First-principles data

| Crystal | Space group | System | Method | Remark | Result | expt. |
|---|---|---|---|---|---|---|
| Ba2BiTcO6 | I4/m | - | DFT-HSE06 | - | calculated band gap 1.20 eV | - |
| marcasite-type OsAs₂ | - | - | DFT-r2SCAN | - | energy above hull 0.0 meV/atom; cohesive energy 4.90 eV/atom; density 11.04 g/cm³; formation energy with spin-orbit coupling -0.269 eV/atom | density = 11.21 g/cm³ (omeiite) |
| Cs2Rb4BiSb | P-6m2 | - | r2SCAN+rVV10 | - | hole mass (in the ab plane) 2.7 m_e; hole mass (along c) 2.4 m_e | - |
| Zr₆RuGe₂ | P-62m | - | DFT-r2SCAN | - | resistivity times mean free path along worst axis 18.5 ×10⁻¹⁶ Ω m² | - |
| NaNbO2 | P63/mmc | - | DFT-HSE06 | - | calculated band gap 2.27 eV | - |
| CaPdAl | P-62m | - | DFT-r2SCAN | - | unscreened plasma energy of free electrons 4.44 eV; least unscreened plasma energy over polarisations 3.49 eV; lowest plasmon 12.61 eV; plasmonic quality −ε1/ε2 at 633 nm 0.88; sunlight absorbed by an opaque piece 35 %; daylight through a 10 nm film 42 % | - |
| Sr₂BiPtO₆ | C2/m | - | DFT-r2SCAN | - | mean field temperature 95 K; Curie Weiss temperature -97 K; magnon bandwidth 50 meV; fastest magnon speed 41 km/s | - |
| Sr₃Ag₂Au₉ | Immm | - | DFT-r2SCAN | - | mean Bader charge (Sr) 1.48 e; mean Bader charge (Ag) 0.08 e; mean Bader charge (Au) -0.51 e | - |
| Ti₄TaB₆ | Cmmm | - | DFT-r2SCAN | - | mean Bader charge (Ti) 1.31 e; mean Bader charge (Ta) 1.57 e; mean Bader charge (B) -1.13 e | - |
| SnSi₆C | Cm | - | optB86b-vdW | doubtful: it includes the strain energy of another functional's geometry | energy of formation 0.20 eV per atom | - |
| cadmium metasilicate | P2₁/c | - | r2SCAN shifted to the HSE06 gap | - | refractive index at long wavelengths 1.72; electronic permittivity 2.97; refractive index at 589 nm 1.74; birefringence at long wavelengths 0.026; birefringence at 589 nm 0.029; Abbe number 52 | CdSiO3 (orthorhombic): refractive index = 1.739 (at 589 nm, single value) |
| Cu₂MgSiSeS₃ | Cm | - | r2SCAN+rVV10 | - | shear modulus 30 GPa; Young's modulus 80 GPa | - |
| Fm-3m CaSe(100) on I-42d MgGeAs2(110), fit 2 | - | - | r2SCAN+rVV10 | - | work of separation 0.558 J/m²; shortest distance across 2.59 Å; interface dipole -1.07 eV | - |
| Zr₂NbCo₂ | Immm | +2.4% isotropic strain within the (001) plane | rVV10 | - | calculated band gap 0.00 eV | - |
| TiTaMnNi | F-43m | constrained to the TiTaMnIr lattice | DFT-HSE06 | without LO-TO splitting | top optical phonon 258 cm⁻¹ | - |
| Ta₁₄NbRu | Cmmm | - | DFT-r2SCAN | - | nearest neighbours (Ta–Ru) 2.77 Å; nearest neighbours (Ta–Nb) 2.79 Å; nearest neighbours (Ta–Ta) 2.82 Å | - |
| Y₄Ga₂Si₅ | P2/m | - | DFT-r2SCAN | - | mean Bader basin volume (Y) 16.0 Å³; mean Bader basin volume (Ga) 20.7 Å³; mean Bader basin volume (Si) 23.3 Å³ | - |
| AuBi | P63/mmc | - | r2SCAN+rVV10 | - | bulk modulus 91 GPa | - |
| CuScAs₂O₇ | C2 | - | DFT-r2SCAN | - | strongest Raman line 441 cm-1; strongest Raman line percent of area 16; strongest Raman line efficiency 1800 ×10⁻⁹ per cm per sr; total Raman efficiency 11000 ×10⁻⁹ per cm per sr; mean electronic permittivity 4.21 | - |
| C13H18N2O5 | P-1 | - | r2SCAN+rVV10 | - | energy above hull 130 meV/atom; cohesive energy 4.76 eV/atom; density 1.47 g/cm³ | - |
| Nb₂Co₈NiTi | P3m1 | - | SevenNet-0 (machine-learned potential) | - | elastic constant C44 31.75 GPa; Poisson's ratio (Hill average) 0.391; longitudinal speed of sound in a polycrystal 5.447 km/s; transverse speed of sound in a polycrystal 2.307 km/s; elastic Debye temperature 336.6 K | - |
| Ca₃Au₂Pb₃ | P-62m | - | DFT-r2SCAN | - | states at the Fermi level 0.46 per eV per atom | - |
| Al₂Te₅ | C2/m | Sb substituting for Te, crystallographic site 2a located at 0, 0, 0 | r2SCAN+rVV10 with HSE06 band edges | - | transition level above valence band (+1/0) 0.52 eV; transition level below conduction band (+1/0) 0.90 eV; transition level above valence band (0/-1) 0.83 eV; transition level below conduction band (0/-1) 0.59 eV | - |
| YAuSnSeS₂ | Cmcm | - | r2SCAN+rVV10 | - | energy above hull 112 meV/atom; cohesive energy 4.51 eV/atom; density 6.11 g/cm³; formation energy with spin-orbit coupling -1.093 eV/atom | - |
| BeAu₂SiTe₄ | I-4 | - | DFT-r2SCAN | - | lowest optical phonon at the zone centre (negative if imaginary) 21.64 cm⁻¹; mean lattice thermal conductivity at 300 K 0.416 W/(m K); lattice thermal conductivity across the c axis at 300 K 0.439 W/(m K); mean lattice thermal conductivity at 300 K with a single isotope of each element 0.431 W/(m K) | - |
| VRe | Pm-3m | - | optB88-vdW | - | density of states within about 0.2 eV of the Fermi level 0.479 states/eV per atom; mean Fermi velocity 5.206 10⁵ m/s | - |
| Zr₃O₃N₂ | Cmc2₁ | 600 K | DFT-r2SCAN | - | median free path (heat carriers) 25 nm; median speed (heat carriers) 3.5 km/s; median lifetime (heat carriers) 6.2 ps | - |
| galaxite (manganese aluminum oxide) | - | - | optB86b-vdW | - | isotropic shear modulus 75.4 GPa; isotropic Young's modulus 199 GPa; isotropic Poisson's ratio 0.323; elastic constant C11 262 GPa; elastic constant C12 150 GPa; elastic constant C13 150 GPa | shear modulus = 88.7 GPa (single crystal, Brillouin scattering), C11 = 271.3 GPa (single crystal, Brillouin scattering), C12 = 164.8 GPa (single crystal, Brillouin scattering) |
| Ti2Rh | I4/mmm | - | DFT-r2SCAN | - | plasma energy 4.0 eV; root mean square Fermi speed 0.49 ×10⁶ m/s; coupling weighted logarithmic mean phonon energy 25 meV; coupling weighted root mean square phonon energy 28 meV; lambda times mean square phonon energy 130 meV²; phonon energy below which half of lambda lies 27 meV | - |
| amorphous Co76P17Zr7 | - | - | DFT-r2SCAN | a learned potential made the glass | harmonic heat capacity (100 K) 0.229 J/(g K); harmonic heat capacity (150 K) 0.314 J/(g K); harmonic heat capacity (200 K) 0.359 J/(g K); harmonic heat capacity (250 K) 0.385 J/(g K); harmonic heat capacity (300 K) 0.401 J/(g K); harmonic heat capacity (400 K) 0.418 J/(g K) | - |
| BaMoO₃(SeO₃) | P2₁/c | O-site vacancy, 4e (0.11, 0.61, 0.0) | r2SCAN with HSE06 band edges | further charges may be stable; From another starting structure this defect rearranged the whole cell, so a lower form exists, its energies are upper limits, and its levels may be wrong | zero phonon line (hole capture at charge 0) 2.45 eV; relaxation energy (hole capture at charge 0) 0.98 eV; mean phonon energy (hole capture at charge 0) 61 meV; classical barrier to nonradiative capture (hole capture at charge 0) 0.55 eV; emission peak if radiative (hole capture at charge 0) 1.47 eV; emission width at 300 K (hole capture at charge 0) 0.63 eV | - |
| Ca₅NbO₆ | C2/m | +2.4% [100] uniaxial strain, lateral dimensions fixed | PET-OMat-S (machine-learned potential) | - | lowest optical phonon at the zone centre (negative if imaginary) 138.9 cm⁻¹ | - |